DFT results

At the revTPSS level, CrIr (P-6m2) shows a calculated energy gap of 0.0 eV.
According to HSE06, CsVWO6 (Imma) has a calculated energy gap of 2.9 eV.
According to HSE06, InSnBr2Cl (Imm2) has a calculated energy gap of 1.1 eV.
According to HSE06, ErSiO (R-3m) (remark: 4f levels left out) has a calculated energy gap of 1.2 eV.
According to PBEsol+DMFT, ZnMnP (P4/nmm) has a calculated energy gap of 0.0 eV.
At the HSE06 level, Eu2Cu(SO4)2(TeO3)2 (P-1) shows a calculated energy gap of 1.9 eV.
According to HSE06, RaLa2MnS5 (I4/mcm) has a calculated energy gap of 2.2 eV.
At the r2SCAN level, Na4In3NpS8 (R-3m) shows a calculated energy gap of 0.1 eV.
According to optB86b-vdW, Na4Ba2Pb2Te3 (R-3m) has a calculated energy gap of 0.0 eV.
In the lab, CuSbS2 (Pnma) shows a band gap of 1.5 eV. At the RS-DDH level, chalcostibite CuSbS2 shows a calculated energy gap of 1.5 eV.
According to HSE06, NaPdGaO4 (Imma) has a calculated energy gap of 2.7 eV.
According to r2SCAN, Ba7Pt(BO3)6 (R-3) has a calculated energy gap of 3.0 eV.
According to AM05, Nb3TiSi2Sn2 (P-3m1) (P-3m1 order with 20% unlike pairs) has a calculated energy gap of 0.0 eV.
According to r2SCAN+D3(BJ), C10H4F2O2S (Pnma) has a calculated energy gap of 3.5 eV.
At the HSE06 level, K2H2P2O6·2H2O (P2_1/c) shows a calculated energy gap of 6.8 eV.
At the PBEsol level, LaPtGeSi (Cmcm) shows a calculated energy gap of 0.0 eV.
According to r2SCAN+rVV10, HgTiS2 (R-3m) has a calculated energy gap of 0.0 eV.
At the HSE06 level, Gd4Si2O7S3 (I41/amd) shows a calculated energy gap of 3.4 eV.
According to r2SCAN+rVV10, Si7Se2 (I-4m2) has a calculated energy gap of 0.3 eV.
In experiments on K2SiF6 (Fm-3m), the optical gap is 9.6 eV (powder, 7.3 K, exciton peak in synchrotron VUV luminescence excitation spectrum). At the GW (G₀W₀@r2SCAN) level, cubic K2SiF6 (Fm-3m) shows a calculated energy gap of 13.0 eV.
According to vdW-DF-cx, FeSnSi2 (Cmcm) has a calculated energy gap of 0.0 eV.
At the HISS+SOC level, WRu3 (P63/mmc) shows a calculated energy gap of 0.0 eV.
According to DD-r2SCANH, PbCl4 (C2/c) (at 4.5 GPa) has a calculated energy gap of 3.2 eV.
Experiment gives Mg0.5Zn0.5O (alloy, P63mc) a band gap of 4.5 eV (film). At the HSE06 level, ordered Mg0.5Zn0.5O (Pmmn) (+2% biaxial strain in the (100) plane) shows a calculated energy gap of 4.0 eV.